What is the first ionization energy of oxygen? It is 13.62 eV.

Rhenium has a first ionization energy of 7.83 eV.

The element rhodium has a first ionization energy of 7.46 eV.

For osmium, the first ionization energy is 8.44 eV.

The first ionization energy of the iridium atom is 8.97 eV.

For vanadium, the first ionization energy is 6.75 eV.

Tables give the first ionization energy of magnesium as 7.65 eV.

The first ionization energy of lead is 7.42 eV.

Technetium has a first ionization energy of 7.12 eV.

In the gas phase, gallium has a first ionization energy of 6.00 eV as a free atom.